DFT results

formula; space group; case; functional; remark; result; experiment
AsMg2N3; Cmc21, No. 36; native As interstitial, μi fixed by the host's decomposition phases; r2SCAN with HSE06 band edges; further charges may be stable; formation energy ΔEf with the Fermi level at the center of the bandgap 6.48 eV; -
Bi4O4Se3; Amm2, No. 38; under biaxial strain of -3.6% in the (010) plane, other dimensions fixed; PBEsol; -; lowest optical phonon frequency at Γ (imaginary shown as negative) 29.19 cm⁻¹; -
As2MoO7; P21/c, No. 14; -; r2SCAN+U+rVV10; -; "E above hull 30 meV atom⁻¹; ρ 4.27 g/cm3"; -
CCoRu2Sc; P4/mmm, No. 123; -; r2SCAN; -; "principal EFG component Vzz at the C site 0.27 ×10²¹ V/m²; C quadrupolar asymmetry parameter ηQ 0.00"; -
NbO; Pm-3m, No. 221; under biaxial strain of +1% in the (110) plane; LDA; -; mean atomic volume 12.2 Å3/atom; unstrained NbO (Pm-3m): volume = 12.44 Å³/atom (diffraction)
CuOSbTe; Pbcm, No. 57; -; r2SCAN; -; "Cu 3d orbital occupancy per atom 9.8; occupied Cu 3d band center relative to the Fermi level -2.74 eV; Sb 5s orbital occupancy per atom 1.7; occupied Sb 5s band center relative to the Fermi level -8.76 eV; Sb 5p orbital occupancy per atom 1.8; occupied Sb 5p band center relative to the Fermi level -5.17 eV"; -
BaCoP2Rh; I-4m2, No. 119; -; r2SCAN with spin–orbit coupling; -; "magnetic anisotropy constant K -0.22 MJ/m³; magnetocrystalline anisotropy energy -0.13 meV per magnetic atom"; -
WMnIr2; P4/mmm; -; r2SCAN; -; "size of the spin moment per tungsten atom with spin-orbit interaction included 0.57 μB; size of the spin moment per manganese atom with spin-orbit interaction included 2.73 μB; size of the spin moment per iridium atom with spin-orbit interaction included 0.17 μB; total spin moment M_spin with spin–orbit coupling (SOC) 1.62 μB per formula unit"; -
Ba4Ir3Ag; Pm; -; r2SCAN; metallic, and in good metals electrons carry most of the heat; "bulk-to-shear modulus ratio 2.61; longitudinal speed of sound 2.84 km s⁻¹; transverse acoustic velocity 1.43 km s⁻¹; Debye-averaged speed of sound 1.60 km s⁻¹; Debye temp. 152 K; κL,min 0.32 W/m·K"; -
CGe4Si3; P3m1, No. 156; -; r2SCAN; -; mean atomic volume 19.0 Å3/atom; -
C4MoTa4; I4/m, No. 87; -; PBEsol+DMFT; -; "maximum long-time d-shell magnetic moment in the paramagnetic phase 0.094 μB; largest instantaneous d-shell magnetic moment 1.736 μB; quasiparticle mass renormalisation 1.047"; -
BaN2Zr; P4/nmm, No. 129; Ba antisite on the Zr site; r2SCAN with HSE06 band edges; -; "ε(2-/1-) − Ev 1.40 eV; Ec − ε(2-/1-) 0.67 eV"; -